Calculated properties

Crystal; Symmetry; expt.; Theory; Remark; Result
RuPrSi2; P21/m; -; r²SCAN; -; "highest lattice vibrational frequency 455 cm⁻¹; mean phonon frequency 226 cm⁻¹; Debye temperature ΘD based on the mean phonon frequency ⟨ω⟩ 434 K; largest phonon band gap 0 cm⁻¹; zero-point energy correction 42.0 meV/atom; constant-volume specific heat (Cv, 298 K) 0.299 J/g·K"
GeSiO4; P3121; -; r²SCAN; -; "highest lattice vibrational frequency 1127 cm⁻¹; highest zone-center longitudinal optical phonon frequency 1127 cm⁻¹; mean phonon frequency 497 cm⁻¹; Debye temperature ΘD based on the mean phonon frequency ⟨ω⟩ 954 K; largest phonon band gap 262 cm⁻¹; zero-point energy correction 92.5 meV/atom"
bismuth scandate (BiScO3); Pnma; -; r²SCAN; -; "highest lattice vibrational frequency 622 cm⁻¹; highest zone-center longitudinal optical phonon frequency 622 cm⁻¹; mean phonon frequency 289 cm⁻¹; Debye temperature ΘD based on the mean phonon frequency ⟨ω⟩ 555 K; largest phonon band gap 57 cm⁻¹; zero-point energy correction 53.8 meV/atom"
La3OsO7; Cmcm; -; r²SCAN; -; "highest lattice vibrational frequency 755 cm⁻¹; mean phonon frequency 297 cm⁻¹; Debye temperature ΘD based on the mean phonon frequency ⟨ω⟩ 570 K; largest phonon band gap 26 cm⁻¹; zero-point energy correction 55.2 meV/atom; constant-volume specific heat (Cv, 298 K) 0.313 J/g·K"
V10BaO15; Cmce; -; r2SCAN+U; -; "highest lattice vibrational frequency 663 cm⁻¹; highest zone-center longitudinal optical phonon frequency 663 cm⁻¹; mean phonon frequency 374 cm⁻¹; Debye temperature ΘD based on the mean phonon frequency ⟨ω⟩ 718 K; largest phonon band gap 0 cm⁻¹; zero-point energy correction 69.6 meV/atom"
Bi3TeS2; P-3m1; -; r2SCAN+rVV10; may be too low, without LO-TO splitting; highest lattice vibrational frequency 246 cm⁻¹
GaScLa2O6; P21/c; -; r²SCAN; -; "highest lattice vibrational frequency 690 cm⁻¹; mean phonon frequency 314 cm⁻¹; Debye temperature ΘD based on the mean phonon frequency ⟨ω⟩ 603 K; largest phonon band gap 60 cm⁻¹; zero-point energy correction 58.4 meV/atom; constant-volume specific heat (Cv, 298 K) 0.413 J/g·K"
Cd4SeS3; Pmn21; -; r2SCAN+rVV10; -; "highest lattice vibrational frequency 299 cm⁻¹; highest zone-center longitudinal optical phonon frequency 299 cm⁻¹; mean phonon frequency 162 cm⁻¹; Debye temperature ΘD based on the mean phonon frequency ⟨ω⟩ 311 K; largest phonon band gap 51 cm⁻¹; zero-point energy correction 30.1 meV/atom"
Ba2CaAl2As4; C2/m; -; r2SCAN+rVV10; -; "highest lattice vibrational frequency 393 cm⁻¹; highest zone-center longitudinal optical phonon frequency 388 cm⁻¹; mean phonon frequency 162 cm⁻¹; Debye temperature ΘD based on the mean phonon frequency ⟨ω⟩ 312 K; largest phonon band gap 25 cm⁻¹; zero-point energy correction 30.2 meV/atom"
Rb2ZrF6; P-3m1; -; r²SCAN; -; "highest lattice vibrational frequency 582 cm⁻¹; highest zone-center longitudinal optical phonon frequency 582 cm⁻¹; mean phonon frequency 211 cm⁻¹; Debye temperature ΘD based on the mean phonon frequency ⟨ω⟩ 406 K; largest phonon band gap 209 cm⁻¹; zero-point energy correction 39.3 meV/atom"
RhLaSr3O6; R-3c; -; r²SCAN; -; "highest lattice vibrational frequency 565 cm⁻¹; highest zone-center longitudinal optical phonon frequency 565 cm⁻¹; mean phonon frequency 271 cm⁻¹; Debye temperature ΘD based on the mean phonon frequency ⟨ω⟩ 520 K; largest phonon band gap 0 cm⁻¹; zero-point energy correction 50.4 meV/atom"
CoKCs2Cl6; Immm; -; r2SCAN+U+rVV10; -; "highest lattice vibrational frequency 313 cm⁻¹; highest zone-center longitudinal optical phonon frequency 313 cm⁻¹; mean phonon frequency 129 cm⁻¹; Debye temperature ΘD based on the mean phonon frequency ⟨ω⟩ 247 K; largest phonon band gap 23 cm⁻¹; zero-point energy correction 24.0 meV/atom"
BaPt2P3; P21/c; -; r²SCAN; -; "highest lattice vibrational frequency 494 cm⁻¹; mean phonon frequency 220 cm⁻¹; Debye temperature ΘD based on the mean phonon frequency ⟨ω⟩ 422 K; largest phonon band gap 30 cm⁻¹; zero-point energy correction 40.9 meV/atom; constant-volume specific heat (Cv, 298 K) 0.213 J/g·K"
Al5W; P6322; -; r²SCAN; -; "highest lattice vibrational frequency 422 cm⁻¹; mean phonon frequency 258 cm⁻¹; Debye temperature ΘD based on the mean phonon frequency ⟨ω⟩ 496 K; largest phonon band gap 8 cm⁻¹; zero-point energy correction 48.0 meV/atom; constant-volume specific heat (Cv, 298 K) 0.409 J/g·K"
AlPt2; Pnma; -; r²SCAN; -; "highest lattice vibrational frequency 345 cm⁻¹; mean phonon frequency 166 cm⁻¹; Debye temperature ΘD based on the mean phonon frequency ⟨ω⟩ 317 K; largest phonon band gap 45 cm⁻¹; zero-point energy correction 30.8 meV/atom; constant-volume specific heat (Cv, 298 K) 0.168 J/g·K"
NH4MnAs3S6; R3; -; r²SCAN; -; "highest lattice vibrational frequency 3397 cm⁻¹; highest zone-center longitudinal optical phonon frequency 3395 cm⁻¹; mean phonon frequency 619 cm⁻¹; Debye temperature ΘD based on the mean phonon frequency ⟨ω⟩ 1187 K; largest phonon band gap 1496 cm⁻¹; zero-point energy correction 115.1 meV/atom"
Cs4CdNi3F12; R-3m; -; r2SCAN+U; -; "highest lattice vibrational frequency 485 cm⁻¹; mean phonon frequency 209 cm⁻¹; Debye temperature ΘD based on the mean phonon frequency ⟨ω⟩ 402 K; largest phonon band gap 31 cm⁻¹; zero-point energy correction 38.9 meV/atom; constant-volume specific heat (Cv, 298 K) 0.428 J/g·K"
LaTi(PO4)2; C2; -; r2SCAN+U; -; "highest lattice vibrational frequency 1191 cm⁻¹; highest zone-center longitudinal optical phonon frequency 1185 cm⁻¹; mean phonon frequency 478 cm⁻¹; Debye temperature ΘD based on the mean phonon frequency ⟨ω⟩ 918 K; largest phonon band gap 277 cm⁻¹; zero-point energy correction 89.0 meV/atom"
CaGe3; I4/mmm; Debye temperature 330 K (calorimetric, low-temperature heat capacity); r²SCAN; -; "highest lattice vibrational frequency 226 cm⁻¹; mean phonon frequency 130 cm⁻¹; Debye temperature ΘD based on the mean phonon frequency ⟨ω⟩ 249 K; largest phonon band gap 0 cm⁻¹; zero-point energy correction 24.1 meV/atom; constant-volume specific heat (Cv, 298 K) 0.373 J/g·K"
Ag2SrGeS4; I222; -; r²SCAN; -; "highest lattice vibrational frequency 408 cm⁻¹; highest zone-center longitudinal optical phonon frequency 408 cm⁻¹; mean phonon frequency 171 cm⁻¹; Debye temperature ΘD based on the mean phonon frequency ⟨ω⟩ 328 K; largest phonon band gap 76 cm⁻¹; zero-point energy correction 31.8 meV/atom"
Bi8Se9; R-3m; -; r2SCAN+rVV10; may be too low, without LO-TO splitting; highest lattice vibrational frequency 178 cm⁻¹
Cu3Au-type Mn3Sb; -; -; r²SCAN; -; "highest lattice vibrational frequency 232 cm⁻¹; mean phonon frequency 146 cm⁻¹; Debye temperature ΘD based on the mean phonon frequency ⟨ω⟩ 280 K; largest phonon band gap 0 cm⁻¹; zero-point energy correction 27.2 meV/atom; constant-volume specific heat (Cv, 298 K) 0.333 J/g·K"
Ca2YNbO6; P21/c; -; r²SCAN; -; "highest lattice vibrational frequency 768 cm⁻¹; mean phonon frequency 322 cm⁻¹; Debye temperature ΘD based on the mean phonon frequency ⟨ω⟩ 618 K; largest phonon band gap 122 cm⁻¹; zero-point energy correction 59.9 meV/atom; constant-volume specific heat (Cv, 298 K) 0.558 J/g·K"
rhodonite (manganese metasilicate); P-1; -; r2SCAN+U; -; "highest lattice vibrational frequency 1149 cm⁻¹; highest zone-center longitudinal optical phonon frequency 1149 cm⁻¹; mean phonon frequency 452 cm⁻¹; Debye temperature ΘD based on the mean phonon frequency ⟨ω⟩ 866 K; largest phonon band gap 111 cm⁻¹; zero-point energy correction 84.0 meV/atom"